Computed values

Within r2SCAN+rVV10, Zn2SnSe4 in I-42m (at 300 K) is found to have a phonon thermal conductivity along the a axis of 4.9 W/m·K, a b-axis lattice thermal conductivity of 4.9 W/m·K and a c-axis phonon thermal conductivity kph of 7.2 W/m·K.
Within r²SCAN, orthorhombic CaAgAs in Pnma, no. 62 (at 300 K) is found to have a lattice thermal conductivity of 1.3 W/m·K, a monoisotopic lattice thermal conductivity of 1.3 W/m·K, a lattice thermal conductivity κL for 100 nm grains of 1.0 W/m·K, a lattice thermal diffusivity of 0.71 mm²/s, a volumetric specific heat at constant volume of 1.86 MJ/(m³ K) and a Cv-weighted anharmonic phonon linewidth as % of frequency of 3.7.
CsGd2Ag3Se5 in Cmcm (at 300 K) was studied in r2SCAN+rVV10, where its lattice thermal conductivity equals 0.99 W/m·K, its monoisotopic lattice thermal conductivity equals 0.99 W/m·K, its lattice thermal conductivity κL for 100 nm grains equals 0.74 W/m·K, its lattice thermal diffusivity equals 0.65 mm²/s, its volumetric specific heat at constant volume equals 1.53 MJ/(m³ K) and its Cv-weighted anharmonic phonon linewidth as % of frequency equals 4.1.
Within r²SCAN, Ca2MnAs2 in Ibam (at 600 K) is found to have a lattice thermal conductivity of 1.7 W/m·K, a monoisotopic lattice thermal conductivity of 1.7 W/m·K, a lattice thermal conductivity κL for 100 nm grains of 1.3 W/m·K, a lattice thermal diffusivity of 0.97 mm²/s, a volumetric specific heat at constant volume of 1.70 MJ/(m³ K) and a Cv-weighted anharmonic phonon linewidth as % of frequency of 3.6.
Within r²SCAN, trigonal SrScIrO6 in P312, no. 149 (at 300 K) (remark: metallic, and in good metals electrons carry most of the heat; the lattice part leaves out scattering by electrons, so may be too high) is found to have a lattice thermal conductivity of 3.1 W/m·K, a monoisotopic lattice thermal conductivity of 3.1 W/m·K, a lattice thermal conductivity κL for 100 nm grains of 2.3 W/m·K, a lattice thermal diffusivity of 1.4 mm²/s, a volumetric specific heat at constant volume of 2.26 MJ/(m³ K) and a Cv-weighted anharmonic phonon linewidth as % of frequency of 2.3.
Within r2SCAN+rVV10, monoclinic Sb2S3 (antimony trisulfide) in C2/m, no. 12 (at 300 K) is found to have a b-axis lattice thermal conductivity of 3.2 W/m·K. Experimentally, Sb2S3 (Pnma) has a thermal conductivity of 1.3 W/(m K) (300 K).
RuSiP3O11 in R-3c (at 300 K) was studied in r²SCAN, where its lattice thermal conductivity equals 4.9 W/m·K, its monoisotopic lattice thermal conductivity equals 4.9 W/m·K, its lattice thermal conductivity κL for 100 nm grains equals 3.3 W/m·K, its lattice thermal diffusivity equals 2.4 mm²/s, its volumetric specific heat at constant volume equals 2.08 MJ/(m³ K) and its Cv-weighted anharmonic phonon linewidth as % of frequency equals 1.4.
Within r²SCAN, rhombohedral Y6TeO12 in R-3, no. 148 (at 600 K) is found to have a lattice thermal conductivity of 3.3 W/m·K, a monoisotopic lattice thermal conductivity of 3.3 W/m·K, a lattice thermal conductivity κL for 100 nm grains of 2.6 W/m·K, a lattice thermal diffusivity of 1.2 mm²/s, a volumetric specific heat at constant volume of 2.85 MJ/(m³ K) and a Cv-weighted anharmonic phonon linewidth as % of frequency of 3.6.
CuCrHfS4 in Imma (at 300 K) was studied in r²SCAN, where its phonon thermal conductivity along the a axis equals 7.1 W/m·K, its b-axis lattice thermal conductivity equals 7.5 W/m·K and its c-axis phonon thermal conductivity kph equals 5.8 W/m·K.
Within r²SCAN, RuIn3 in P42/mnm (at 300 K) is found to have a phonon thermal conductivity along the a axis of 4.0 W/m·K, a b-axis lattice thermal conductivity of 4.0 W/m·K and a c-axis phonon thermal conductivity kph of 3.4 W/m·K. In the lab, it shows a thermal conductivity of 5.5 W/(m K) (300 K, less the electrons' part, lattice part) and a thermal conductivity of 2 W/(m K) (polycrystal, 290 K, steady state).
ErBi2O4Br in P4/mmm (at 300 K) was studied in r²SCAN, where its phonon thermal conductivity along the a axis equals 9.2 W/m·K, its b-axis lattice thermal conductivity equals 9.2 W/m·K and its c-axis phonon thermal conductivity kph equals 1.4 W/m·K.
Within r2SCAN+U+rVV10, NiO2 in R-3m (at 600 K) is found to have a lattice thermal conductivity of 120 W/m·K, a monoisotopic lattice thermal conductivity of 130 W/m·K, a lattice thermal conductivity κL for 100 nm grains of 66 W/m·K, a lattice thermal diffusivity of 31 mm²/s, a volumetric specific heat at constant volume of 3.78 MJ/(m³ K) and a Cv-weighted anharmonic phonon linewidth as % of frequency of 0.47.
trigonal CoPdTeO6 in P-31c, no. 163 (at 600 K) was studied in r2SCAN+U, where its lattice thermal conductivity equals 6.4 W/m·K, its monoisotopic lattice thermal conductivity equals 6.4 W/m·K, its lattice thermal conductivity κL for 100 nm grains equals 4.7 W/m·K, its lattice thermal diffusivity equals 1.9 mm²/s, its volumetric specific heat at constant volume equals 3.40 MJ/(m³ K) and its Cv-weighted anharmonic phonon linewidth as % of frequency equals 1.7.
LiBaBS3 in P21/c (at 300 K) was studied in r²SCAN, where its lattice thermal conductivity equals 0.79 W/m·K, its monoisotopic lattice thermal conductivity equals 0.80 W/m·K, its lattice thermal conductivity κL for 100 nm grains equals 0.67 W/m·K, its lattice thermal diffusivity equals 0.49 mm²/s, its volumetric specific heat at constant volume equals 1.59 MJ/(m³ K) and its Cv-weighted anharmonic phonon linewidth as % of frequency equals 6.3.
Within r²SCAN, chalcopyrite zinc germanium nitride (at 300 K) is found to have a lattice thermal conductivity of 64 W/m·K, a monoisotopic lattice thermal conductivity of 70 W/m·K, a lattice thermal conductivity κL for 100 nm grains of 19 W/m·K, a lattice thermal diffusivity of 25 mm²/s, a volumetric specific heat at constant volume of 2.59 MJ/(m³ K) and a Cv-weighted anharmonic phonon linewidth as % of frequency of 0.65.
Within r²SCAN, tetragonal indium sulfide (at 300 K) is found to have a phonon thermal conductivity along the a axis of 2.2 W/m·K, a b-axis lattice thermal conductivity of 2.2 W/m·K and a c-axis phonon thermal conductivity kph of 2.5 W/m·K.
Within r2SCAN+rVV10, SrSe2 in I4/mcm (at 300 K) is found to have a phonon thermal conductivity along the a axis of 3.5 W/m·K, a b-axis lattice thermal conductivity of 3.5 W/m·K and a c-axis phonon thermal conductivity kph of 2.9 W/m·K.
orthorhombic BaErCuSe3 in Cmcm, no. 63 (at 600 K) was studied in r2SCAN+rVV10, where its phonon thermal conductivity along the a axis equals 1.7 W/m·K, its b-axis lattice thermal conductivity equals 0.82 W/m·K and its c-axis phonon thermal conductivity kph equals 0.95 W/m·K.
X1-holmium monosilicate (at 300 K) was studied in r²SCAN, where its lattice thermal conductivity equals 2.6 W/m·K, its monoisotopic lattice thermal conductivity equals 2.6 W/m·K, its lattice thermal conductivity κL for 100 nm grains equals 2.1 W/m·K, its lattice thermal diffusivity equals 1.1 mm²/s, its volumetric specific heat at constant volume equals 2.45 MJ/(m³ K) and its Cv-weighted anharmonic phonon linewidth as % of frequency equals 2.5.
Within r2SCAN+rVV10, orthorhombic BaSrMgP2 in Cmc2_1, no. 36 (at 300 K) is found to have a phonon thermal conductivity along the a axis of 4.3 W/m·K, a b-axis lattice thermal conductivity of 2.4 W/m·K and a c-axis phonon thermal conductivity kph of 3.1 W/m·K.
tetragonal Nd2MoO6 in I4_1/acd, no. 142 (at 600 K) was studied in r²SCAN, where its phonon thermal conductivity along the a axis equals 2.2 W/m·K, its b-axis lattice thermal conductivity equals 2.2 W/m·K and its c-axis phonon thermal conductivity kph equals 1.4 W/m·K.
monoclinic AgCdInSe3 in Cm, no. 8 (at 300 K) was studied in r2SCAN+rVV10, where its lattice thermal conductivity equals 0.80 W/m·K, its monoisotopic lattice thermal conductivity equals 0.80 W/m·K, its lattice thermal conductivity κL for 100 nm grains equals 0.67 W/m·K, its lattice thermal diffusivity equals 0.56 mm²/s, its volumetric specific heat at constant volume equals 1.43 MJ/(m³ K) and its Cv-weighted anharmonic phonon linewidth as % of frequency equals 5.3.
CsCl-type cesium bromide (at 300 K) was studied in r2SCAN+rVV10, where its lattice thermal conductivity equals 1.2 W/m·K, its monoisotopic lattice thermal conductivity equals 1.2 W/m·K, its lattice thermal conductivity κL for 100 nm grains equals 0.83 W/m·K, its lattice thermal diffusivity equals 1.1 mm²/s, its volumetric specific heat at constant volume equals 1.06 MJ/(m³ K) and its Cv-weighted anharmonic phonon linewidth as % of frequency equals 4.6. When it is measured, the thermal conductivity is 0.92 W/(m K) (318 K).
K3VBr6 in R-3c (at 300 K) was studied in r2SCAN+U+rVV10, where its phonon thermal conductivity along the a axis equals 0.58 W/m·K, its b-axis lattice thermal conductivity equals 0.58 W/m·K and its c-axis phonon thermal conductivity kph equals 0.45 W/m·K.